Computed values

| Crystal | Symmetry | Case | lab value | Method | Remark | Result |
|---|---|---|---|---|---|---|
| ReFeNi₂ | Pmmn, orthorhombic | - | - | r²SCAN | the magnetic order is undecided | magnetic moment 1.0 μ_B/atom |
| RhAgSn₄ | I4/mcm, tetragonal | - | - | r²SCAN | - | Rh 4d partial density of states at the Fermi level per eV per Rh atom 0.43; Ag 4d partial density of states at the Fermi level per eV per Ag atom 0.053; Sn 5s partial density of states at the Fermi level per eV per Sn atom 0.091; Sn 5p partial density of states at the Fermi level per eV per Sn atom 0.22 |
| Pb₄ZnS₅ | I4, tetragonal | - | - | DD-PBE0 | - | theoretical minimum vertical band gap 1.726 eV |
| Sc6Cu5Zn | Cmmm | - | - | r²SCAN | - | Sc 3d partial density of states at the Fermi level per eV per Sc atom 0.76; Cu 3d partial density of states at the Fermi level per eV per Cu atom 0.097; Zn 3d partial density of states at the Fermi level per eV per Zn atom 0.014 |
| Pd₁₂AgSn₃ | P4/mmm, tetragonal | - | - | r²SCAN | - | Pd 4d partial density of states at the Fermi level per eV per Pd atom 0.69; Ag 4d partial density of states at the Fermi level per eV per Ag atom 0.20; Sn 5s partial density of states at the Fermi level per eV per Sn atom 0.14; Sn 5p partial density of states at the Fermi level per eV per Sn atom 0.23 |
| Os2NBr8 | C2/m | - | - | r2SCAN+rVV10 | - | NN Os–N separation 1.75 angstrom; NN Os–Br separation 2.43 angstrom |
| calcite-type ScBO3 | R-3c | - | bulk modulus = 166 GPa (synchrotron powder XRD in a diamond anvil cell at room temperature) | r²SCAN | - | B0 176 GPa |
| TiAu₂Zn₂ | Cmcm, orthorhombic | - | - | r²SCAN | - | a 4.222 angstrom; lattice constant b 17.39 angstrom; unit-cell parameter c 4.317 angstrom; density 12.00 g/cm3; avg. NN distance rNN 2.689 angstrom; shortest interatomic contact 2.678 angstrom |
| karrooite (MgTi2O5) | Cmcm | - | band gap = 3.6 eV (298 K) | LDA | - | theoretical largest gap near EF 2.780 eV; theoretical E_gap (HOMO-LUMO) 2.780 eV |
| VPd5 | Cmmm | - | - | r²SCAN | - | theoretical energy gap 0.0 eV |
| molybdenite (molybdenum disulfide) | P6₃/mmc, hexagonal | oxygen–hydrogen defect pair (O_S–Hᵢ) | - | HSE06 | - | magnetic moment (q = +1) 0 μ_B; magnetic moment (q = 0) 1 μ_B |
| Co₅Si | P4/mmm, tetragonal | - | - | r²SCAN | - | D(EF) 0.60 per eV per atom |
| MnPt₅Ge | P4/mmm, tetragonal | - | - | r²SCAN | - | volume-normalized absorption cross section of a small nanosphere in water (400–700 nm) 12 μm²/μm³; volume-normalized absorption cross section of a small nanosphere in water (700–1350 nm) 4.7 μm²/μm³ |
| Ba₃Pd₂Sn₄ | C2/m, monoclinic | - | - | r²SCAN | - | CIELAB lightness L* 70; a* coordinate in CIELAB color space 5; b* coordinate in CIELAB colour space 5; C*ab 7 |
| PmCrWO6 | P-31c | - | - | r2SCAN+U shifted to the HSE06 gap | 4f levels left out | direct optical absorption onset E_onset at 1 μm⁻¹ 3.92 eV; theoretical absorption threshold measured from the band-gap energy 0.24 eV; direct optical absorption onset E_onset at 10 μm⁻¹ 4.00 eV; optical absorption coefficient for vertical transitions at a wavelength of 589 nm 0.00 per μm; ideal solar conversion efficiency of a 0.5 micron thick PV cell without phonon-assisted absorption 0.1 % |
| TaRu₃ | I4/mmm, tetragonal | - | - | r²SCAN | - | Ta 5d partial density of states at the Fermi level per eV per Ta atom 0.44; Ru 4d partial density of states at the Fermi level per eV per Ru atom 1.02 |
| Li₂PdSe₂ | Cmc2₁, orthorhombic | - | - | r2SCAN shifted to the HSE06 gap | - | theoretical absorption threshold measured from the band-gap energy 0.64 eV; direct optical absorption onset E_onset at 10 μm⁻¹ 2.19 eV; optical absorption coefficient for vertical transitions at a wavelength of 589 nm 4.8 per μm; ideal solar conversion efficiency of a 0.5 micron thick PV cell without phonon-assisted absorption 14.0 % |
| Ag₂AuPS₄ | Fmm2, orthorhombic | - | - | r²SCAN | - | hole effective mass along [100] 0.53 m0; effective hole mass parallel to b 1.2 m0; hole effective mass along the c axis 3.1 m0 |
| Na₃CuF₇ | Cm, monoclinic | - | - | r²SCAN | - | VB1–VB2 splitting in the spin channel of the VBM 0.00 eV |
| Cs2NaErCl6 | Fm-3m | interstitial H, in the growth that favours it most | - | r2SCAN+rVV10 with HSE06 band edges | - | energy of formation for net charge +1 with the electron chemical potential at the VBM -0.89 eV; energy of formation for net charge 0 with the electron chemical potential at the VBM 3.17 eV; energy of formation for net charge -1 with the electron chemical potential at the VBM 6.63 eV |
| Na4AlSbO6 | C2 | - | - | r²SCAN | - | 2p-projected electron count per O site in the occupied bands 5.2; DOS-weighted average of E − E_VBM over occupied O 2p states -1.46 eV |
| Sr3Ir2As4 | C2/m | - | - | r²SCAN | - | theoretical band gap with SOC 0.00 eV |
| zincblende gallium arsenide | F4̄3m, cubic | silicon–hydrogen defect pair (Si_Ga–Hᵢ) | - | HSE06 | - | metastable (2+/+) thermodynamic transition level above the valence band edge 0.67 eV; metastable (2+/+) thermodynamic transition level below the conduction band edge 0.67 eV |
| CaMnOSe | Cmc2₁, orthorhombic | - | - | r2SCAN and HSE06 | - | electronic dielectric constant 4.66; phonon contribution to the static permittivity 5.20; n 2.16; birefringence magnitude 0.125; optical reflectivity at photon energies below Eg 0.134; electronic polarizability volume 10.2 Å³ per formula unit |